Computed values

ScRuNiZn (#47) by PET-OMat-S (machine-learned potential) -> mean atomic volume 14.4 A^3/atom
Na3SeO4H (P-43m) by SG4 -> wavenumber of the lowest-lying optical phonon at the Brillouin zone centre (negative if imaginary) 132.6 cm^-1, mean electronic dielectric constant ε∞ 3.052, static refractive index n(0) averaged over directions 1.747, extraordinary minus ordinary refractive index 0.000
Cu2Ge2PBi3 (C2) by DFT-r2SCAN -> average distance from the Ge site to its first coordination shell 2.348 angstrom
tetragonal ZrO2(100) with a CsH(110) overlayer by r2SCAN+rVV10 with HSE06 band edges -> valence band offset ΔEv (positive if lower in ZrO2) 0.68 eV, conduction band offset ΔEc (positive if lower in ZrO2) -1.79 eV
Hf2Nb3WN6 (#38) by MS-B86bl -> calculated band gap 0.00 eV
Cs2KMoF6 (Fm-3m) by DFT-r2SCAN -> magnetic moment per atom 0.30 μ_B/atom
IrP3O9 (#2), CB electrons by HSE06+SOC -> maximum PF/τ at 300 K 6.8 ×10¹⁰ W/(m K² s)
RhPdPt2 (#123) by DFT-r2SCAN -> electronic density of states at the Fermi level N(EF) 1.35 per eV per atom
Bi2SnTe4 (#166) by r2SCAN+rVV10 -> bulk modulus 32 GPa [experiment: bulk modulus 35 GPa (synchrotron powder XRD in a diamond anvil cell)]
Ta2TiNb12 (#87), uniaxial strain ε = -1.5% along [001] by r2SCAN+D3(BJ) -> density of electronic states g(E) within roughly 0.4 eV on either side of the Fermi level 1.379 states/eV per atom
HfO2 (Pca21), Mg on Hf's site next to Ti on Hf's site by DFT-r2SCAN (remark: the host may rearrange around Mg_Hf–Ti_Hf(0); the host may rearrange around Mg_Hf(0)) -> E_bind (isolated defects minus complex) for (Mg_Hf–Ti_Hf) (q = 0) formed from Mg_Hf (q = 0) + Ti_Hf (q = 0) 0.92 eV
TiW3(111) surface (#225), top layer Ti, then W and, on the other side, top layer W, then W and W by DFT-r2SCAN -> surface energy γ̄ (mean of top and bottom surfaces) 3.34 J/m^2, isotropic part of the mean tensile surface stress 1.8 N/m
K3GdAs2S8 (#15) by r2SCAN+rVV10 -> vibrational free energy F_vib at T = 50 K 34 meV atom⁻¹, vibrational free energy F_vib at T = 100 K 29 meV atom⁻¹, vibrational free energy F_vib at T = 200 K 8 meV atom⁻¹, vibrational free energy F_vib at T = 298 K -23 meV atom⁻¹, vibrational free energy F_vib at T = 600 K -160 meV atom⁻¹, vibrational free energy F_vib at T = 1000 K -401 meV atom⁻¹
InVO4 (#30) by DFT-PBEsol -> wavenumber of the lowest-lying optical phonon at the Brillouin zone centre (negative if imaginary) 116.7 cm^-1, average lattice thermal conductivity at 300 K 5.326 W/(m·K), mean κ_lat of the monoisotopic crystal at T = 300 K 5.329 W/(m·K)
TlZnSbCl6 (#149) by r2SCAN+rVV10 -> magnitude of the Cl quadrupole coupling constant 19.1 MHz, highest zero-field quadrupole resonance frequency of the Cl nuclei 10.0 MHz
KTP-type RbTiPO5, under 5 GPa pressure by TASK (remark: doubtful) -> electron band mass 2.24 m₀
SrGeO3 (#19), T/K = 300 by DFT-r2SCAN -> frequency at which the normalised accumulated lattice thermal conductivity reaches 50% 52 cm^-1, frequency at which the normalised accumulated lattice thermal conductivity reaches 90% 340 cm^-1
Ni9ZnSi2 (#123) by DFT-r2SCAN -> imaginary part of the interband dielectric function at 3 eV 9.8, imaginary part of the interband dielectric function at 5 eV 7.8
Rh4PdGa3 (#123) by DFT-r2SCAN -> real dielectric function ε1(633 nm) -1.4, imaginary relative permittivity (2nk) at 633 nm 23
Ru2Si(100) surface (#12), top layer Ru, then Si by DFT-r2SCAN -> direction-averaged surface stress (tensile positive) 3.1 N/m
Ge(100) with a La2O2Te(102) overlayer, fit 2 by r2SCAN+rVV10 with HSE06 band edges -> valence band offset ΔEv (positive if lower in Ge) -1.23 eV, conduction band offset ΔEc (positive if lower in Ge) 0.715 eV
NiAg (#51) by DFT-r2SCAN (remark: doubtful) -> average vF 2.959 10⁵ m/s
Rb2CePaSe4 (#10) by r2SCAN+rVV10 -> site-projected magnetic moment of Ce 1.12 μ_B, site-projected magnetic moment of Pa 1.39 μ_B
AcCuSbH (#156) by DFT-r2SCAN -> E_hull 0.0 meV atom⁻¹, E_coh 3.94 eV per atom, crystal density 8.35 g/cm3, E_form (SOC) -0.867 eV per atom